DFT results

crystal & space group & system & theory & remark & result & measured \\
\hline
calcium copper scandium telluride CaCuScTe3 & P2_1/m, no. 11 & - & HSE06 + spin-orbit coupling & - & undoped electrical conductivity over relaxation time along the best-conducting direction at 600 K 0.0094 ×10¹⁸ per Ω m s; undoped electrical conductivity over relaxation time along the best-conducting direction at 900 K 0.16 ×10¹⁸ per Ω m s; σ_2/τ (undoped, 600 K) 0.0058 ×10¹⁸ per Ω m s; σ_2/τ (undoped, 900 K) 0.099 ×10¹⁸ per Ω m s; undoped electrical conductivity over relaxation time along the third principal axis at 600 K 0.0019 ×10¹⁸ per Ω m s; undoped electrical conductivity over relaxation time along the third principal axis at 900 K 0.032 ×10¹⁸ per Ω m s & - \\
interface of BiGa0.75Lu0.25O3 with NaTa0.75Sb0.25O3, strained to BiGa0.75Lu0.25O3 (001) & - & - & a dielectric-dependent hybrid + spin-orbit coupling & this method failed a lab check: barrier for electrons & conduction band offset ΔE_c (positive if lower in the first layer) 0.121 eV & - \\
C6H16N2O6P2Pb & C2/c, no. 15 & - & r2SCAN+rVV10 & - & ⟨V_Bader⟩(N) 9.2 Å³; ⟨V_Bader⟩(H) 5.5 Å³; ⟨V_Bader⟩(Pb) 24.4 Å³; ⟨V_Bader⟩(C) 8.6 Å³; ⟨V_Bader⟩(P) 3.5 Å³; ⟨V_Bader⟩(O) 17.6 Å³ & - \\
strontium indium phosphide SrIn2P2 & R-3m, no. 166 & electrons & HSE06 + spin-orbit coupling & - & max. power factor/τ (T = 300 K) 30 ×10¹⁰ W/(m K² s); max. power factor/τ (T = 600 K) 75 ×10¹⁰ W/(m K² s); max. power factor/τ (T = 900 K) 120 ×10¹⁰ W/(m K² s) & - \\
ZnSc2GeO6 & P-1, no. 2 & - & r2SCAN+U & - & ρ 4.84 g/cm3 & - \\
Sr2LaPt4Ga3 intermetallic & P-4m2, no. 115 & - & r²SCAN & - & La 5d orbital occupancy per atom 2.3; E_F-referenced center of mass of the occupied La 5d partial DOS -2.90 eV; La 4f orbital occupancy per atom 0.2; E_F-referenced center of mass of the occupied La 4f partial DOS -2.58 eV; Pt 5d orbital occupancy per atom 9.1; E_F-referenced center of mass of the occupied Pt 5d partial DOS -3.37 eV & - \\
HfZr3Ir2 intermetallic & Pmc2_1, no. 26 & - & r²SCAN & - & reflectance at a wavelength of 450 nm 44 %; reflectance at a wavelength of 550 nm 48 %; reflectance at a wavelength of 633 nm 51 %; reflectance at a wavelength of 650 nm 51 % & - \\
rubidium thallium oxide RbTlO & C2/m, no. 12 & - & r2SCAN+rVV10 & - & n-type DOS effective mass 0.65 m_0; conduction band effective density of states N_c at 300 K 1.3e+19 cm^-3; energy distance from the lowest conduction band to the next 1.32 eV; valence-band hole effective mass 1.7 m_0; DOS effective mass m*_DOS (holes) 3.5 m_0; effective density of states in the valence band at 300 K 1.6e+20 cm^-3 & - \\
magnesium gallium iodide MgGa2I8 & C2/m, no. 12 & - & r2SCAN+rVV10 shifted to the HSE06 gap & - & refractive index in the long-wavelength limit 2.08; optical dielectric constant 4.33; refractive index at 589 nm 2.17; zero-frequency electronic birefringence Δn(0) 0.095; optical anisotropy Δn (589 nm) 0.114; V-number 15 & - \\
AgAlS2 & P-4m2 & - & rev-vdW-DF2 & - & average volume per atom 21.3 Å3/atom & AgAlS2 (P3m1): volume = 18.14 Å³/atom (diffraction) \\
yavapaiite-type SrGe(PO4)2 & C2/m, no. 12 & (1 1 -2) surface plane & r²SCAN & - & surface energy σ 0.69 J m⁻² & - \\
ScV4Mn5 intermetallic & P4/mmm, no. 123 & - & r²SCAN & - & reflectance at a wavelength of 450 nm 46 %; reflectance at a wavelength of 550 nm 46 %; reflectance at a wavelength of 633 nm 48 %; reflectance at a wavelength of 650 nm 49 % & - \\
rubidium actinium chromium oxide RbAcCr2O8 & P-3m1, no. 164 & - & r²SCAN & - & in-plane electron effective mass m*_ab 2.5 m_0; effective mass of electrons along the crystallographic c axis 11 m_0 & - \\
Mn2AsPO7 & Cm, no. 8 & - & r2SCAN+U & without LO-TO splitting & highest-frequency Γ mode without LO–TO splitting 1058 1/cm & - \\
Mg3Zn2In intermetallic & P4/mmm, no. 123 & - & r²SCAN & - & magnitude of C_Q(In) 29.7 MHz; highest In NQR frequency 4.95 MHz & - \\
C11H14OS & P-1, no. 2 & - & r2SCAN+rVV10 & - & C 2p orbital occupancy per atom 2.9; occupied C 2p band center relative to the valence band maximum -5.33 eV; H 1s orbital occupancy per atom 0.7; occupied H 1s band center relative to the valence band maximum -5.77 eV; O 2p orbital occupancy per atom 4.6; occupied O 2p band center relative to the valence band maximum -4.07 eV & - \\
C10H10BiBr5N2 & P-1, no. 2 & - & r2SCAN+rVV10 & - & Bi 6p orbital occupancy per atom 1.7; occupied Bi 6p band center relative to the valence band maximum -2.77 eV; C 2p orbital occupancy per atom 2.6; occupied C 2p band center relative to the valence band maximum -5.42 eV; Br 4p orbital occupancy per atom 5.5; occupied Br 4p band center relative to the valence band maximum -1.08 eV & - \\
cesium magnesium telluride Cs2MgTe2 & Ibam, no. 72 & - & r2SCAN+rVV10 & - & main component V_zz of the EFG tensor at Cs -3.36 ×10²¹ V/m²; electric field gradient asymmetry η at the cesium nucleus 0.48; magnitude of C_Q(Cs) 0.279 MHz; highest Cs NQR frequency 0.058 MHz; main component V_zz of the EFG tensor at Mg -0.42 ×10²¹ V/m²; electric field gradient asymmetry η at the magnesium nucleus 0.35 & - \\
Rb3TlTe2O8 & P-3m1, no. 164 & - & r2SCAN shifted to the HSE06 gap & - & direct-transition absorption onset at α = 1 × 10⁴ cm⁻¹ 3.98 eV; calculated optical absorption onset relative to E_g 0.52 eV; direct-transition absorption onset at α = 10 × 10⁴ cm⁻¹ 4.02 eV; optical absorption coefficient for vertical transitions at a wavelength of 589 nm 0.00 per μm; theoretical maximum power conversion efficiency of a 0.5 μm thick solar cell from direct absorption 0.0 % & - \\
HfTaNb6 & Amm2 & - & r²SCAN & - & average volume per atom 18.5 Å3/atom & - \\
rubidium mercury bromide Rb4HgBr6 & R-3c, no. 167 & - & r2SCAN+rVV10 & - & Rb 4p orbital occupancy per atom 6.0; occupied Rb 4p band center relative to the valence band maximum -9.25 eV; Hg 5d orbital occupancy per atom 10; occupied Hg 5d band center relative to the valence band maximum -5.33 eV; Br 4p orbital occupancy per atom 5.7; occupied Br 4p band center relative to the valence band maximum -1.08 eV & - \\
Cs3Sn2I4Cl3 & Imm2, no. 44 & - & r2SCAN+rVV10 & - & average volume per atom 43.0 Å3/atom & - \\
CaAg2Al3 intermetallic & P6/mmm, no. 191 & - & r²SCAN & - & shear modulus 54.3 GPa; modulus of elasticity 133 GPa; negative ratio of transverse to axial strain 0.23; ρ 4.86 g/cm3; modulus of hydrostatic compression 80.4 GPa; elastic anisotropy index Aᵁ 0.05 & - \\
Ba3Fe2TeO9 & P6_3mc, no. 186 & at 300 K & r2SCAN+U & - & cubic anharmonic force as a percentage of the harmonic force at classical thermal displacements 16; four-phonon percentage of the total scattering rate of heat-carrying phonons 8; 100 × κ_C/(κ_P + κ_C) 15 & - \\
indium tin telluride In2SnTe4 & I-4, no. 82 & - & r2SCAN and r2SCAN+rVV10 & signs depend on the cell's orientation & Pockels tensor component r41 (electronic part) -7.29 pm/V; Pockels tensor component r63 (electronic part) -5.02 pm/V; Pockels tensor component r51 (electronic part) -0.58 pm/V; Pockels tensor component r13 (electronic part) -0.40 pm/V & - \\
ScMn2 intermetallic & Cmcm, no. 63 & (0 0 1) surface plane, Sc termination above 3 Mn & r²SCAN & - & E_vac − E_F 2.69 eV & - \\
witherite (BaCO3) & Pnma & - & r²SCAN & - & specific heat c_v at 298 K 0.419 J/g·K & - \\
Fe4AlGe & C2/m & - & r²SCAN & - & magnetic moment 1.67 μB per atom & - \\
Cd3Hg2SeTe4 & R3m & As substituting for Te (next to 1 Cd and 3 Hg), 1 in 16 & r²SCAN & - & energy of substitution 1.02 eV & - \\
zirconium molybdenum boride Zr2MoB6 & P6/mmm, no. 191 & - & r²SCAN & - & worst-axis ρ_0λ 10.4 ×10⁻¹⁶ Ω m²; charge-current spin polarization P_j -16 % & - \\
hafnium telluride HfTe2 & R-3m, no. 166 & sheet, 1 layer & GAM & - & DOS near E_F (about ±0.2 eV) 0.281 states/eV per atom & - \\
hafnon (HfSiO4) & - & La_Hf-F_O pair & HSE & shallow levels aren't counted & maximum stable defect charge q 1 e & - \\